HSE06 hybrid DFT run on Cs2Hg2CrBr4 (I4/mmm, tetragonal) finished: calculated min. direct gap = 2.31 eV, calculated electronic band gap Eg with SOC included = 2.20 eV
r2SCAN+rVV10 run on KLi2LaI6 (R3, rhombohedral) finished: calculated min. direct gap = 3.44 eV, calculated electronic band gap Eg with SOC included = 3.08 eV
HSE06 hybrid DFT run on Hg3AsS4Br (P6_3mc, hexagonal) finished: calculated min. direct gap = 2.60 eV, calculated electronic band gap Eg with SOC included = 2.37 eV, calculated direct band gap with SOC = 2.57 eV [expt.: optical gap = 2.43 eV (taken as an indirect gap, at room temperature, from a Tauc plot of absorption, on a single crystal)]
HSE06 hybrid DFT run on double perovskite Ca3OsO6 finished: calculated min. direct gap = 1.45 eV
HSE06 hybrid DFT run on SrPbCr2O8 (P-3m1, trigonal) finished: calculated min. direct gap = 3.68 eV, calculated electronic band gap Eg with SOC included = 3.39 eV, calculated direct band gap with SOC = 3.49 eV
r2SCAN+rVV10 run on Cs2LiCmAt6 (Fm-3m, cubic) finished: calculated min. direct gap = 2.36 eV, calculated electronic band gap Eg with SOC included = 1.69 eV
HSE06 hybrid DFT run on PbZnO2 (Pbca, orthorhombic) finished: calculated min. direct gap = 3.22 eV, theoretical density = 8.08 g/cm³, energy above the convex hull of competing phases = 114 meV/atom
HSE06 hybrid DFT run on lithium indium oxide (I4_1/amd, tetragonal) finished: calculated min. direct gap = 4.10 eV
HSE06 hybrid DFT run on Zr(C2O4)(OH)2 (C2/c) finished: calculated min. direct gap = 5.30 eV, calculated electronic band gap Eg with SOC included = 5.07 eV
HSE06 hybrid DFT run on Ba2NbOS3 (Immm, orthorhombic) finished: calculated min. direct gap = 0.50 eV
HSE06 hybrid DFT run on Sr2AuP (R-3m, rhombohedral) finished: calculated min. direct gap = 0.96 eV, calculated electronic band gap Eg with SOC included = 0.72 eV, calculated direct band gap with SOC = 0.89 eV
r2SCAN+rVV10 run on C18H14F6N2 (P2_1/c, monoclinic) finished: calculated min. direct gap = 2.78 eV